Simulation summary

Compound	Space group	Case	Functional	Remark	Result	measured
orthorhombic NbFe$_2$B	Cmcm, #63	-	DFT-r2SCAN	-	volume per atom 11.2 Å^3/atom	-
Pm-3m Cu3Au(111) on P-3m1 La2O2Se(0001)	-	-	r²SCAN+rVV10	this method failed a lab check: work of separation	work per unit area to separate the interface into two free surfaces 0.982 J m-2	-
CaSiF6	P4_2/mcm, No. 132	-	DFT-HSE06	-	computed E$_g$^dir 9.99 eV	-
tetragonal cobalt distannide (CoSn$_2$)	I4/mcm, #140	+1.2% axial strain in the [100] direction	TM	-	volume per atom 17.7 Å^3/atom	unstrained CoSn2 (I4/mcm): volume = 18.42 Å³/atom (diffraction)
monoclinic InSb$_2$S$_4$F	C2/m, #12	electrons	HSE06 with spin–orbit coupling	-	S at carrier concentration 1e+18 cm⁻³ and T = 300 K -418 uV/K; S at carrier concentration 1e+19 cm⁻³ and T = 300 K -227 uV/K; S at carrier concentration 1e+20 cm⁻³ and T = 300 K -78 uV/K; S at carrier concentration 1e+21 cm⁻³ and T = 300 K -36 uV/K	-
trigonal Na$_2$LiMgB$_6$C$_6$	P312, #149	-	DFT-PBEsol	-	volume per atom 9.6 Å^3/atom	-
hexagonal ordered BaTe$_{0.5}$S$_{0.5}$	P6$_3$/mmc, #194	for T = 300 K	r²SCAN+rVV10	-	a-axis phonon thermal conductivity κ$_{ph}$ 2.6 W/m-K; lattice thermal conductivity κ$_l$ in the b direction 2.6 W/m-K; lattice thermal conductivity along the c axis 2.8 W/m-K	-
amorphous Ti57Zr23Pb20 oxide	-	-	r²SCAN+rVV10	a learned potential made the glass	κ$_{min}$ (Cahill-Pohl, 300 K) 0.91 W/m-K; Cahill-Pohl minimum thermal conductivity at high temperature 1.0 W/m-K; longitudinal acoustic (LA) sound velocity v$_{LA}$ 4.94 km s⁻¹; transverse sound velocity v$_t$ 2.57 km s⁻¹	-
orthorhombic IrV$_2$O$_6$	Cmmm, #65	-	DFT-r2SCAN	-	modulus of elasticity in shear 91 GPa; Young's modulus (Y) 243 GPa	-
LiInSn2Br6	R3	-	r²SCAN+rVV10 shifted to the HSE06 gap	-	computed absorption edge offset above E$_g$ 0.12 eV; direct absorption onset at α = 10 μm⁻¹ 3.16 eV; direct absorption coefficient at 589 nm 0.00 per μm; photovoltaic efficiency limit of a 0.5 μm film from direct optical transitions 13.1 %	-
Sr2LaGaO5	Fmmm	-	DFT-HSE06	-	computed E$_g$^dir 5.06 eV; computed E$_g$ (with SOC) 4.98 eV	-
cubic Tl$_2$CuRhBr$_6$	Fm$\bar{3}$m, #225	-	r²SCAN+rVV10	-	E$_{hull}$ 46 meV/atom; cohesive energy E$_c$ 2.99 eV atom⁻¹; crystal density 6.68 g/cc; formation enthalpy with spin-orbit coupling -0.598 eV atom⁻¹	-
tetragonal ordered BaIn$_{2.5}$Al$_{1.5}$	P$\bar{4}$m2, #115	-	DFT-r2SCAN	-	volume per atom 27.6 Å^3/atom	-
tetragonal Mg$_4$Sc$_3$TiRh$_4$Pt$_4$	P$\bar{4}$2m, #111	-	DFT-r2SCAN	-	formation energy -0.97 eV atom⁻¹	-
Mo3RhB3	Cmcm	-	DFT-r2SCAN	-	average interband ε₂ between 800 and 2500 nm 56	-
Na5InCl8	Cmmm	-	r²SCAN+rVV10	-	formation energy -1.95 eV atom⁻¹	-
monoclinic Th$_2$NiIr	P2$_1$/m, #11	-	DFT-r2SCAN	-	crystal density 13.09 g/cc; ΔE vs. competing phases -22 meV/atom; cohesive energy E$_c$ 6.68 eV atom⁻¹; total DOS at the Fermi energy 0.59 per eV per atom	-
monoclinic Mg$_2$Si$_2$AsP$_3$	C2, #5	-	r²SCAN with spin–orbit coupling	-	largest principal value of the undoped σ/τ tensor at 900 K 0.00034 ×10¹⁸ per Ω m s; second-largest eigenvalue of the σ/τ tensor at zero doping and 900 K 0.00033 ×10¹⁸ per Ω m s; intrinsic conductivity per relaxation time σ/τ at 900 K along the least conductive axis 0.00032 ×10¹⁸ per Ω m s	-
Li2PaTi2S6	C2/m	-	DFT-HSE06	-	computed band gap E$_g$ 0.42 eV	-
Ca$_4$Bi$_{0.467}$As$_{1.533}$O	I4/mmm, #139	random alloy	DFT-HSE06	-	computed E$_g$ (with SOC) 1.50 eV; computed E$_g$^dir 2.04 eV; computed band gap bowing parameter 0.23 eV; bowing parameter with spin-orbit coupling 0.73 eV	-
tetragonal BaLa$_2$FeS$_5$	I4/mcm, #140	neutral missing iron atom, 36 atoms per supercell, pure elements as reference	r²SCAN+rVV10	-	formation enthalpy 1.00 eV	-
cubic Ti$_3$Ga$_2$N	P4$_1$32, #213	-	DFT-HSE06	-	computed band gap E$_g$ 0.00 eV	-
tetragonal Co$_2$Al$_2$Si	P$\bar{4}$c2, #116	-	DFT-r2SCAN	-	formation energy -0.30 eV atom⁻¹	-
orthorhombic Ca$_2$LaRh(021)	Cmcm, #63	La-terminated, with Rh beneath	DFT-r2SCAN	-	direction-averaged surface stress (tensile positive) 0.5 N/m	-